Simulation summary

PBEsol with the coupling to phonons gives BaCa2PtAu3 in Imm2 a linear specific heat coefficient of 9.86 mJ/(mol K²).
PET-OMat-S (machine-learned potential) gives CaCd2ZnO4 in P3m1 a lowest zone-center optical phonon frequency (negative if imaginary) of 40.53 cm⁻¹.
r2SCAN+rVV10 predicts that PdSeF in P4_2/mmc has a current spin polarization P (majority minus minority) of 0.0 %, an rms group velocity of electrons at the Fermi energy of 7.75 10⁵ m/s, a minimum directional plasma frequency of 1.65 eV, an electron mean free path–resistivity product λρ_0 of 17.8 10⁻¹⁶ Ω m², a ρλ along the best axis of 6.9 10⁻¹⁶ Ω m² and a ρλ along the worst axis of 83.0 10⁻¹⁶ Ω m².
PBE+D3(BJ) predicts that a nanosheet of Bi3SbTe6 (-3% biaxial strain in its plane) has a directionally averaged hole effective mass (harmonic mean) of 0.258 m0, a ΔE vs. the undeformed cell of 15.67 meV per atom and an avg. in-plane σ_2D (tension > 0) of -2.697 N/m.
r²SCAN gives stannite copper cobalt tin sulphide a formation energy from the elements of -0.47 eV/atom.
r2SCAN+D3(BJ) predicts that a nanosheet of PdNb2S6 in C2/m (1 layer) has a cleavage energy E_cl of 0.44 J m⁻².
G0W0@r2SCAN gives MgTe in F-43m a minimum direct band gap E_g (G0W0 on r2SCAN) of 4.13 eV and an energy of the minimum direct gap above E_g in r²SCAN-based G₀W₀ of 0.00 eV. In the lab, it shows a band gap of 3.6 eV.
PBEsol gives K in Im-3m an electron-phonon coupling parameter of 0.125 and a 300 K electron mean free path of 37.58 nm. As measured, K (Im-3m) has an electron–phonon coupling constant of 0.13 (recommended thermodynamic lambda).
r²SCAN gives LaAg3B2 in P6/mmm a compression modulus of 116 GPa.
r²SCAN predicts that Sr8TiSn3O16 in Immm has a formation energy from the elements of -2.81 eV/atom.
r²SCAN predicts that Li5TlS4 in P-3m1 has a formation energy from the elements of -1.17 eV/atom.
RPBE gives rhombohedral potassium metaniobate (-0.75% biaxial strain in the (0001) plane) (remark: doubtful) a directionally averaged hole effective mass (harmonic mean) of 1.807 m0.
r²SCAN predicts that RbScO2 in P6_3/mmc has an effective mass of the large electron polaron of 1.114 m0, a Fröhlich polaron coupling constant α_e of conduction-band electrons of 2.47, a large-polaron binding energy E_p (electrons) of 172.0 meV, a Fröhlich coupling constant for holes of 5.24, a Fröhlich polaron binding energy for holes of 376.8 meV and an average LO phonon energy of 67 meV.
PBEsol gives WMoCV in P3m1 a formation energy from the elements of 0.18 eV/atom.
r2SCAN+rVV10 with independent particles and HSE06's gap gives CsBrCl4 in C2/m an independent-particle electronic dielectric constant of 3.78, a constringence of 12.6, a spread of the absorption onset energy E_onset between polarisations of 3.87 eV and an optical absorption coefficient α at 589 nm of 0.00 per μm.
PBE+D3(BJ) predicts that Hf2ZrTiS8 in P2/m has a formation energy from the elements of -1.60 eV/atom.
HSE06 predicts that Mg3SiTe in P4/nmm has a calculated E_g^dir of 1.31 eV.
G0W0@r2SCAN (with r2SCAN's spin-orbit coupling added) gives CsSbO2 in C2/c a minimum vertical band gap from one-shot GW with spin-orbit coupling of 4.36 eV and a calculated energy difference between the lowest direct and fundamental quasiparticle gaps (G₀W₀ including spin–orbit coupling) of 0.02 eV.
HSE06 predicts that Na2PuF6 in P-3 has a formation energy from the elements of -3.42 eV/atom.
r²SCAN predicts that Nb4MoSb4 in I4/m has a net spin moment of 0.00 μB per atom.
PBE gives CaHgO2 in R-3m a ρ_calc of 6.32 g cm⁻³ and a cohesive energy (E_coh) of 3.85 eV/atom.
r²SCAN gives KBi3O6 in R3 a formation energy from the elements of -1.27 eV/atom.
HSEsol gives Ag4MgSnTe4 in P4mm a net spin moment of 0.00 μB per atom.
r2SCAN+rVV10 predicts that rubidium silicofluoride in Fm-3m has a total (electronic + ionic) dielectric constant of 4.3.
crystal optics for second-harmonic generation (r2SCAN+rVV10's bands, shifted to HSE06's gap) predicts that PbMgF4 in Cmc2_1 (wavelength: 1064) has a birefringent walk-off at the best phase-matching orientation for a 1064 nm pump of 1.8 degrees, a 1064 nm birefringence of 0.059 and a minimum phase-matchable second-harmonic wavelength λ_SH of 318 nm.
r²SCAN predicts that octalithium silicate in P6_3cm has a net spin moment of 0.00 μB per atom.
r²SCAN predicts that Ni10Rh3H5 in C2/m has a ρ_calc of 9.29 g cm⁻³, a signed distance to the hull of all other phases (positive above) of 64 meV per atom, a cohesive energy (E_coh) of 4.09 eV/atom and a total density of states (TDOS) at E_F of 0.98 per eV per atom.
r2SCAN+rVV10 predicts that Ruddlesden-Popper distrontium titanate has a ρ_calc of 5.06 g cm⁻³, a signed distance to the hull of all other phases (positive above) of -10 meV per atom and a cohesive energy (E_coh) of 6.30 eV/atom. Experiment gives Sr2TiO4 (I4/mmm) a density of 4.7 g/cm³.
LDA predicts that aluminium in Fm-3m (at 12 GPa) has a density of states within about 0.2 eV of the Fermi energy of 0.352 states/eV per atom, a mean Fermi speed of 14.66 10⁵ m/s, a Hill-averaged shear modulus G_H of 57.88 GPa, a VRH Young's modulus of 152.0 GPa, a c11 of 199.3 GPa and a c12 of 103.2 GPa. As measured, Al (Fm-3m) at ambient pressure has a Young's modulus of 68 GPa. As measured, Al (fcc, Fm-3m) at ambient pressure has a shear modulus of 27 GPa, a C11 of 108.2 GPa and a C12 of 62.2 GPa (single crystal, 298 K).
a calculation of effective masses (r2SCAN on HSE06's structure, without spin-orbit coupling) gives Tl3NbO4 in Imm2 an average hole effective mass of 1.27 m0, a conduction-band density of states effective mass of 2.04 m0, an effective electron mass m_n* in the direction of lowest mass of 0.55 m0, a maximum directional electron effective mass of 2.39 m0, a vertical energy gap from the conduction band edge to the next band up of 1.23 eV and a hole DOS mass of 2.19 m0.
r²SCAN predicts that YPt in Pm-3m has a formation energy from the elements of -1.27 eV/atom. In the lab, YPt (Pnma) shows a formation enthalpy of -208 kJ/mol (powder, direct synthesis calorimetry at 1473 K).
HSE06 predicts that BN in F-43m has a calculated minimum direct band gap of 10.61 eV. Measurements on BN (hexagonal layered, P63/mmc) find a smallest direct gap of 6.36 eV (film, 300 K, photocurrent excitation spectroscopy).